First-principles data

Experiment gives ReCl3 (R-3m) a volume of 26.13 Å³/atom (diffraction). We ran optB88-vdW on rhenium trichloride (ReCl3) in R-3m, No. 166 and found that its volume is 25.6 Å³/atom.